The first ionisation energy of K is 419 kJ/mol. The measured first ionisation energy of Ca is 590 kJ/mol. Tables give the first ionisation energy of Sc as 633 kJ/mol. Tables give the first ionisation energy of Ti as 659 kJ/mol. The first ionisation energy of V is 651 kJ/mol. The element Cr has a first ionisation energy of 653 kJ/mol. The first ionisation energy of the Mn atom is 717 kJ/mol. What is the first ionisation energy of Fe? It is 762 kJ/mol. For Co, the first ionisation energy is 760 kJ/mol. What is the first ionisation energy of Ni? It is 737 kJ/mol.